Simulation summary

1. orthorhombic Na2SiO3 (space group No. 36): DFT-r2SCAN cell volume per atom 12.7 Å3/atom [lab value: volume = 12.58 Å³/atom (diffraction)]
2. cubic MnTe2 (manganese telluride) (space group No. 227): DFT (LDA) cell volume per atom 24.0 Å3/atom [lab value: MnTe2 (Pa-3): volume = 27.89 Å³/atom (diffraction)]
3. YbPd(CO3)2 (space group P-1): DFT-r2SCAN cell volume per atom 12.0 Å3/atom
4. tetragonal BaZn3Ga intermetallic (space group No. 107): DFT-PBEsol cell volume per atom 21.1 Å3/atom
5. MnFe3Ni12 (space group P4/mmm): DFT-PBEsol cell volume per atom 10.7 Å3/atom
6. orthorhombic TaMo7 intermetallic (space group No. 65): DFT-r2SCAN cell volume per atom 15.9 Å3/atom
7. tetragonal VNi5 intermetallic (space group No. 123): DFT-r2SCAN cell volume per atom 10.9 Å3/atom
8. rhombohedral Pt2Cu2Zn intermetallic (space group No. 166): r2SCAN+rVV10 cell volume per atom 13.4 Å3/atom
9. SrAs2Se2S2 (space group P1): optB88-vdW cell volume per atom 28.1 Å3/atom
10. orthorhombic BaSr2O3 (barium strontium oxide) (space group No. 71): DFT (LDA) cell volume per atom 18.4 Å3/atom
11. monoclinic TiBr4: r2SCAN+rVV10 cell volume per atom 34.0 Å3/atom [lab value: TiBr4 (Pa-3): volume = 35.67 Å³/atom (diffraction)]
12. orthorhombic GaBNAs (space group No. 26): PET-OMat-S (machine-learned potential) cell volume per atom 13.0 Å3/atom
13. rhombohedral CsCuF6 (cesium copper fluoride) (space group No. 148), +0.5% equibiaxial strain in (10-10): DFT-PBEsol cell volume per atom 16.3 Å3/atom
14. tetragonal CaSnS2 (calcium tin sulfide) (space group No. 129), initial space group P21/m: DFT (LDA) cell volume per atom 22.8 Å3/atom
15. trigonal Ba2CoZnO2S2 (space group No. 156), +2.4% equibiaxial strain in (0001): DFT-r2SCAN cell volume per atom 21.7 Å3/atom
16. monoclinic Tl3PaNp2S6 (thallium protactinium neptunium sulfide) (space group No. 12): r2SCAN+rVV10 cell volume per atom 26.9 Å3/atom
17. Zr6VAs2 (space group P-62m): DFT-r2SCAN cell volume per atom 20.0 Å3/atom
18. cubic IrGa intermetallic (space group No. 198): DFT-r2SCAN cell volume per atom 14.4 Å3/atom [lab value: IrGa (Pm-3m): volume = 13.55 Å³/atom (diffraction)]
19. hexagonal Pd6Ge2Sb (space group No. 189): DFT-r2SCAN cell volume per atom 15.9 Å3/atom
20. cubic V3W intermetallic (space group No. 225): DFT-r2SCAN cell volume per atom 13.9 Å3/atom
21. GaTe0.75S0.25 (space group P63/mmc), random alloy: r2SCAN+rVV10 cell volume per atom 28.5 Å3/atom
22. tetragonal BaCu4Ga4 intermetallic (space group No. 87): DFT-r2SCAN cell volume per atom 18.1 Å3/atom
23. TiSTe (space group P-3m1), -1.5% biaxial strain in the (0001) plane: r2SCAN+rVV10 cell volume per atom 22.4 Å3/atom
24. tetragonal Al4SnSb2Te (space group No. 121): r2SCAN+rVV10 cell volume per atom 29.6 Å3/atom
25. SrTiNbIr2 (space group I-4m2): DFT-r2SCAN cell volume per atom 20.7 Å3/atom
26. Zr5Al (space group P-62m): DFT-r2SCAN cell volume per atom 22.1 Å3/atom
27. tetragonal La2Cu4Zn3In intermetallic (space group No. 115): DFT-r2SCAN cell volume per atom 19.0 Å3/atom
28. rhombohedral Y2In2S (yttrium indium sulfide) (space group No. 166), -1% equibiaxial strain in (0001): r2SCAN+D3(BJ) cell volume per atom 25.7 Å3/atom
29. CaAl2O4 (space group P21/m): DFT-r2SCAN cell volume per atom 10.8 Å3/atom [lab value: CaAl2O4 (P21/c): volume = 12.76 Å³/atom (diffraction)]
30. Sc2Ni2Si (space group Immm): SevenNet-l3i5 (machine-learned potential) cell volume per atom 15.5 Å3/atom
31. tetragonal TaV2Mn3 intermetallic (space group No. 123): DFT-r2SCAN cell volume per atom 13.9 Å3/atom
32. tetragonal Sc5Si3 (scandium silicide) (space group No. 140): DFT-r2SCAN cell volume per atom 19.2 Å3/atom